compound & space group & system & functional & remark & result & expt. \\
\hline
TlCs4Cl5 & I4 & +2.4% uniaxial strain along [100], other dimensions held & PBEsol & - & lowest zone-center optical phonon frequency (negative if imaginary) 29.47 cm-1; average ε_∞ 2.737; directionally averaged long-wavelength refractive index 1.654 & - \\
HgNa2K2Sb2 & R-3m & - & r2SCAN+rVV10 & - & mean Bader atomic volume of potassium 25.5 Å3; mean Bader atomic volume of sodium 13.7 Å3; mean Bader atomic volume of mercury 51.9 Å3; mean Bader atomic volume of antimony 67.3 Å3 & - \\
Ca4PBiBrCl & P2/m & - & PBEsol & - & electron effective mass m* 0.31 m_0 & - \\
Ag2NaICl8 & P2/m & - & r2SCAN+rVV10 shifted to the HSE06 gap & - & theoretical offset of the absorption onset above the band gap 0.08 eV; direct absorption edge (α = 10 μm⁻¹) 1.67 eV; coefficient of direct absorption for 589 nm light 1.2 per μm; η_max of an ideal 0.5 μm thick solar cell (direct transitions only) 24.8 % & - \\
InAsS3 & Cmc21 & Se on As's site & r2SCAN+rVV10 with HSE06 band edges & further charges may be stable & ε(+/-) − E_v 0.66 eV; E_c − ε(+/-) 0.83 eV & - \\
Zr7Ca2O16 & R-3 & - & r2SCAN & - & energy above the convex hull 0.0 meV/atom; E_coh 7.26 eV/atom; mass density 5.22 g/cm³ & - \\
InAu8Sb4 & P-1 & - & r2SCAN & - & mean Bader atomic volume of gold 22.1 Å3; mean Bader atomic volume of indium 19.0 Å3; mean Bader atomic volume of antimony 23.8 Å3 & - \\
Ir2Sc7Te2 & Imm2 & - & r2SCAN & - & cell volume per atom 22.1 Å^3/atom & - \\
CoNbY & R-3m & - & r2SCAN & - & cell volume per atom 22.1 Å^3/atom & - \\
gallium arsenide (100) (F-43m)/calcium cyanamide (01-12) (R-3m) & - & - & r2SCAN+rVV10 & - & W_sep 0.70 J/m2; shortest nearest-neighbour distance across the interface 2.11 Å; interface dipole (ID) 1.49 eV & - \\
Ni3Sc & R-3m & - & r2SCAN & - & smallest nickel–nickel separation d_min 2.36 Å; shortest Sc–Ni distance 2.72 Å & - \\
GaScLa & Pnma & - & r2SCAN & - & density of states at the Fermi level 0.14 per eV per atom & - \\
NbCaO3 & Imma & - & r2SCAN & metallic, and in good metals electrons carry most of the heat & Pugh's ductility index (B/G) 2.40; longitudinal wave speed c_L 7.66 km/s; transverse sound velocity 3.97 km/s; v_m 4.44 km/s; θ_D 572 K; minimum lattice thermal conductivity 1.6 W/(m K) & - \\
hafnium(0001)–orthorhombic perovskite-structured lanthanum scandate (100) interface & - & - & r2SCAN+rVV10 & this method failed a lab check: a work of adhesion's change between two substrates & W_sep 2.16 J/m2; W_ad (capped at 2γ_metal) 2.16 J/m2; wetting angle θ 90 degrees & - \\
InFe2BiO6 & R3 & - & r2SCAN & - & Curie point temperature 611 K; molecular-field ordering temperature 842 K; paramagnetic Curie–Weiss temperature -833 K; energy width of the spin-wave spectrum 94 meV & - \\
magnesium germanium nitride (MgGeN2) & I-42d & - & r2SCAN & - & largest linear electro-optic coefficient 0.25 pm/V; maximum n³r 2.46 pm/V; maximum electro-optic figure of merit n³r/ε (ε along the field) 0.25 pm/V & - \\
Ti3Zn2O8 & P4332 & - & r2SCAN + spin-orbit coupling & - & r²SCAN bandgap including SOC 3.13 eV & - \\
Pt2RhSb & P4/mmm & (001) surface, ending in RhSb over 2 Pt & r2SCAN & - & electron work function 4.54 eV & - \\
TaAl3Sr3Si2O14 & P321 & - & an estimate of Ce³⁺'s light (r2SCAN+U ΔSCF and a learned potential's force constants) & - & estimated ΔE_Stokes(Ce³⁺) 0.29 eV; estimated FWHM of each of the two Ce³⁺ emission bands at 300 K 216 meV & - \\
fluorite-type In2Pt & - & at 300 K & r2SCAN & - & phonon frequency below which 50% of the heat is carried 43 cm-1; phonon frequency below which 90% of the heat is carried 116 cm-1 & - \\
Sn2Ir & Fm-3m & - & r2SCAN & - & imaginary part of the interband dielectric function at 0.5 eV 27; imaginary part of the interband dielectric function at 0.75 eV 29; imaginary part of the interband dielectric function at 1 eV 25; imaginary part of the interband dielectric function at 1.25 eV 16; imaginary part of the interband dielectric function at 1.5 eV 14; imaginary part of the interband dielectric function at 2 eV 11 & - \\
Zn3Cd2S3Se2 & Immm & - & PBEsol & - & theoretical VBM–CBM gap 0.00 eV & - \\
F-43m SiGe(110) on I-42d CaGeN2(110) & - & - & r2SCAN+rVV10 with HSE06 band edges & - & valence band lineup (SiGe measured from CaGeN2) 1.16 eV; conduction band lineup (SiGe measured from CaGeN2) -1.84 eV & - \\
chalcopyrite ZnSiAs2 & I-42d & - & r2SCAN0 & - & theoretical VBM–CBM gap 2.55 eV & band gap 1.7 eV \\